Computed values

We ran r2SCAN meta-GGA on nickeline (NiAs) (P63/mmc) and found that its cell volume per atom is 14.1 A^3/atom. As measured, it has a volume of 14.07 Å³/atom (diffraction).
We ran HSE06 hybrid DFT on Hf on Zr's site next to Ta on Zr's site in monoclinic ZrO2 (P21/c) and found that its ε(1+/0) − E_v is 4.57 eV and its E_c − ε(1+/0) is 0.63 eV.
When a vacancy on the H sublattice in monoclinic BaHI3O9 (P2_1/c, monoclinic) is calculated with HSE06 hybrid DFT (remark: further charges may be stable), the ε(1+/0) − E_v is 0.87 eV, the E_c − ε(1+/0) is 3.87 eV, the ε(0/1-) − E_v is 0.87 eV and the E_c − ε(0/1-) is 3.87 eV.
When orthorhombic ZnSr2As2 (Ibam, orthorhombic) is calculated with r2SCAN+rVV10, the specific heat c_v at 298 K is 0.308 J g⁻¹ K⁻¹.
When Ca3BiP (P2/m) is calculated with HSE06 hybrid DFT, the calculated band gap is 0.11 eV.
When the (10-10) face of hexagonal AuLuO2 (P6_3/mmc, hexagonal) is calculated with r2SCAN meta-GGA, the surface IP is 5.49 eV.
When N replacing Se in monoclinic ZrSe3 (P2_1/m, monoclinic) (site 2e at 0.61 0.25 0.83) is calculated with r2SCAN+rVV10 with HSE06 band edges, the ε(0/1-) − E_v is 0.40 eV and the E_c − ε(0/1-) is 0.64 eV.
When triclinic BiMgO5As (P-1, triclinic) is calculated with HSE06 hybrid DFT, the calculated minimum direct band gap is 5.00 eV, the calculated band gap including spin-orbit coupling is 4.56 eV and the calculated direct gap E_g,dir with spin-orbit coupling included is 4.69 eV.
We ran r2SCAN meta-GGA on CeMnAsO (P4/nmm) (at 600 K) and found that its κ_L along a in a single 100 nm grain is 3.9 W/(m·K), its b-axis κ_ph within one 100 nm crystallite is 3.9 W/(m·K) and its lattice thermal conductivity along the c axis within a single 100 nm grain is 0.97 W/(m·K).
When orthorhombic CoLiRb2F6 (Immm, orthorhombic) is calculated with r2SCAN+U, the volumetric mass density is 4.28 g/cm³.
When rhombohedral Al2ZnAgY4 (R-3m, rhombohedral) is calculated with r2SCAN meta-GGA, the colour parameter L* is 77, the CIE 1976 a* coordinate is 2, the CIELAB yellow-blue coordinate b* is 1 and the C* is 3.
We ran r2SCAN meta-GGA on rhombohedral Li2CsSb (R-3m, rhombohedral) and found that its directionally averaged hole effective mass (harmonic mean) is 0.357 mₑ.
We ran r2SCAN meta-GGA on tetragonal Zn2Rh2Ba (I4/mmm, tetragonal) and found that its E_form is -0.32 eV/atom.
When a native O interstitial in amorphous Sc2O3 (mean over sites) is calculated with HSE06 hybrid DFT (remark: this method failed its lab check; a learned potential made the glass), the ε(0/2-) − E_v is 1.90 eV and the E_c − ε(0/2-) is 3.59 eV.
We ran r2SCAN+U and HSE06 on tetragonal TaNiBiO6 (P4_2nm, tetragonal) and found that its maximum polar LO phonon wavenumber is 787 cm^-1.
When hexagonal Ru3Cr (P6_3/mmc, hexagonal) is calculated with r2SCAN meta-GGA, the free-carrier plasma energy without interband screening is 5.15 eV, the smallest principal Drude plasma energy ħω_p is 4.72 eV, the lowest-energy plasmon is 10.53 eV, the solar absorptance of an opaque sample is 32 %, the daylight transmission at 10 nm thickness is 6 % and the width of the hyperbolic region is 0.00 eV.
When rhombohedral W7Ta (R-3m, rhombohedral) is calculated with r2SCAN meta-GGA, the free-carrier plasma energy without interband screening is 6.40 eV, the solar absorptance of an opaque sample is 38 %, the daylight transmission at 10 nm thickness is 19 %, the width of the hyperbolic region is 0.00 eV and the average imaginary part of the interband relative permittivity (800–2500 nm) is 27.
When tetragonal NiMn2V3 (P4/mmm, tetragonal) is calculated with r2SCAN + spin-orbit coupling, the orbital moment of Ni for a-axis magnetisation is 0.019 μ_B.
We ran r2SCAN meta-GGA on NiCN2 (P63/mmc) and found that its Néel temperature is 321 K, its mean-field ordering temperature is 583 K, its Weiss constant θ is -367 K, its total magnon bandwidth W_mag is 186 meV and its maximum magnon velocity is 100 km/s.
We ran r2SCAN meta-GGA on rhombohedral CsIO3 (R3m, rhombohedral) (on the lattice of RbIO3) and found that its calculated minimum vertical band gap is 3.081 eV. Measurements on unstrained CsIO3 (R3m) find a band gap of 4.2 eV (powder).
We ran r2SCAN+rVV10 on PdInBi3 (C2/m) and found that its shortest Pd–In bond length is 2.70 Å and its shortest Pd–Bi bond length is 2.85 Å.
When Y2ZnGe (P21/m) is calculated with r2SCAN meta-GGA, the bulk modulus B_0 is 74 GPa.
When monoclinic Sn2BiNaBr8 (P2/m, monoclinic) is calculated with r2SCAN+rVV10 shifted to the HSE06 gap, the calculated blueshift of the absorption onset from the bandgap is 0.30 eV, the photon energy hν at the 10 per micron onset of direct absorption is 2.98 eV, the direct optical absorption coefficient α at λ = 589 nm is 0.00 per μm and the limiting efficiency of a 0.5-micrometre-thick solar cell based on the direct absorption spectrum is 6.8 %.
We ran HSE06 hybrid DFT on Tl4HgI6 (P4/mnc) and found that its calculated band gap is 1.76 eV.